Computed values

- ZrSnF6 (#13), Al_Zr defect: DD-RSH-CAM charge-state transition level (1+/1−) referenced to the VBM 2.54 eV, charge-state transition level (1+/1−) under the CBM 4.03 eV
- Sr4Sb2Te (#122): r2SCAN+rVV10 cell volume per atom 35.1 Å³/atom
- NbRhGe (#216): PET-OMAD-S (machine-learned potential) (remark: without LO-TO splitting) highest-frequency Γ mode without LO–TO splitting 247 cm⁻¹
- SnSe2 (tin diselenide) (#227), T = 600 K: r2SCAN+rVV10 median mean free path of heat carriers 30 nm, median heat-carrier speed 1.8 km/s, median phonon lifetime (heat-carrying modes) 16 ps
- Ru2O5 (#12), T = 300 K: r²SCAN κL 32 W m-1 K-1, lattice thermal conductivity without isotope scattering 32 W m-1 K-1, lattice thermal conductivity including grain-boundary scattering (100 nm grains) 15 W m-1 K-1, phonon thermal diffusivity 13 mm²/s, heat capacity at constant volume (Cv) 2.43 MJ/(m³ K), heat-capacity-weighted phonon–phonon linewidth in per cent of frequency 0.86
- HfCrB4 (#55): r²SCAN density of states at the Fermi energy 0.27 per eV per atom
- amorphous Ti68Ta32 oxide: r2SCAN with HSE06's shift (remark: a learned potential made the glass) theoretical Tauc-plot optical bandgap 4.073 eV, n(633 nm) 2.337
- CuFe5N4 (Cmc21): r²SCAN cell volume per atom 11.0 Å³/atom
- Pt2CrSe6 (#12), T = 600 K: r2SCAN+rVV10 100 × F_cubic/F_harmonic at classical thermal displacements 24, % of heat-carrying phonon scattering from 4ph processes 13, percentage contribution of tunneling to thermal conductivity 2
- MgHgSn2As4 (#82): r²SCAN cell parameter a 6.120 Å, c-axis length 11.98 Å, density 5.639 g/cm³, mean NN distance 2.623 Å
- In3Ga8Al3 (Immm): r²SCAN ΔEf 0.08 eV/atom
- FeV2InN (#123): PET-OMat-S (machine-learned potential) VRH shear modulus G 68.03 GPa, isotropic Young's modulus in the Voigt–Reuss–Hill (VRH) scheme 177.0 GPa, elastic stiffness constant C11 296.0 GPa, elastic stiffness constant C12 97.55 GPa, elastic stiffness constant C13 87.08 GPa, elastic stiffness constant C33 215.0 GPa
- Ba3Lu2TcO9 (#164): r²SCAN (ρλ)_max (worst transport axis) 996 ×10⁻¹⁶ Ω m², spin polarization of the current 100 %
- CuZnGe2O6 (#15): r2SCAN+U electric field gradient Vzz at Cu 19.9 ×10²¹ V/m², EFG asymmetry (Cu) 0.00, magnitude of CQ(Cu) 106 MHz, highest zero-field quadrupole resonance frequency of the Cu nuclei 53.0 MHz, electric field gradient Vzz at Zn -3.10 ×10²¹ V/m², EFG asymmetry (Zn) 0.65
- MgAg(100) (Pm-3m) on ZrO2(001) (P4_2/nmc): r2SCAN+rVV10 shortest film–substrate distance 2.01 Å, potential step due to the interface dipole -0.35 eV
- Co2Si (dicobalt silicide) (#189): PBEsol+SOC DOS within ~0.2 eV of EF 0.920 states/eV per atom, maximum local spin moment 1.040 μB, maximum absolute site-resolved orbital moment m_orb 0.059 μB
- BaSiO3 (C2/c), at 600 K: r²SCAN κL along a in a single 100 nm grain 1.1 W m-1 K-1, b-axis lattice thermal conductivity of a single 100 nm grain 1.1 W m-1 K-1, κL along c in a single 100 nm grain 1.4 W m-1 K-1
- SrYPd2Bi3 (Cmcm): r²SCAN cell volume per atom 28.1 Å³/atom
- CoTe2 (Pa-3): PBEsol+DMFT max. long-lived d moment (PM state) 0.357 μB, maximum equal-time d-shell moment 1.396 μB, quasiparticle mass enhancement 1.535
- YHfPdCu (#216): MS1 DOS within ~0.2 eV of EF 0.685 states/eV per atom, avg. Fermi velocity vF 3.731 10⁵ m/s
- NASICON-type silver titanium phosphate: r²SCAN (remark: without LO-TO splitting) highest-frequency Γ mode without LO–TO splitting 1214 cm⁻¹
- Fm-3m Co(111) on P4/nmm SrHBr(001): r2SCAN+rVV10 shortest film–substrate distance 2.53 Å, potential step due to the interface dipole 1.19 eV
- KHgSbS3 (C2/c): r2SCAN and r2SCAN+rVV10 high-frequency dielectric constant ε∞ 5.96, ionic contribution to the dielectric constant 8.02, real part of the refractive index 2.44, refractive index anisotropy (Δn) 0.125, normal-incidence reflectance below the band gap 0.175, electronic polarisability 23.6 Å³ per formula unit
- ScPtPdNi (#47): PBEsol+DMFT max. long-lived d moment (PM state) 0.335 μB, maximum equal-time d-shell moment 1.006 μB
- UNiGa5 (P4/mmm): PET-OMat-S (machine-learned potential) (remark: not the ground state) cell volume per atom 17.5 Å³/atom [observed: volume 17.32 Å³/atom (diffraction)]
- CaLaFeTiO6 (#7): r2SCAN+U Néel point 25 K, T_MFA 46 K, Curie-Weiss temperature θCW -72 K, energy span of the magnon dispersion 6.1 meV, maximum magnon velocity v_max 4.2 km/s
- C2/m Ga4GeO8(20-1) on P63/m Ca5P3O12F(0001): r2SCAN+rVV10 with HSE06 band edges valence-band edge of Ga4GeO8 above that of Ca5P3O12F -0.855 eV, conduction-band edge of Ga4GeO8 above that of Ca5P3O12F -4.15 eV
- Sr2ZnO3 (#62), H_i defect, in the growth environment that most promotes this defect: r2SCAN with HSE06 band edges formation energy ΔEf with the Fermi level at the center of the bandgap 0.66 eV
- SrPtSi3 (#107): r²SCAN ħΩ_p 4.8 eV, root-mean-square Fermi velocity 0.74 ×10⁶ m/s, total DOS at the Fermi level (both spins) 0.30 per eV per atom, Eliashberg coupling constant λ 0.51, transport e-ph coupling strength (λtr) 0.49, median phonon energy weighted by α_tr²F(ω)/ω 23 meV
- MnZnS2 (#156), ferromagnetic (10-11) planes stacked antiferromagnetically: LDA magnetization M 0.00 μB per atom
- Sr2Pt6GaGe (C2/m): r²SCAN mean Bader effective charge QB of Sr 1.48 e, mean Bader effective charge QB of Pt -0.69 e, mean Bader effective charge QB of Ga 0.64 e, mean Bader effective charge QB of Ge 0.55 e
- SrCu2TiS4 (#23): r²SCAN (remark: has imaginary modes) high-frequency dielectric constant ε∞ 8.21, real part of the refractive index 2.86, refractive index anisotropy (Δn) 0.143, normal-incidence reflectance below the band gap 0.233, electronic polarisability 28.7 Å³ per formula unit, highest polar LO phonon frequency 444 cm⁻¹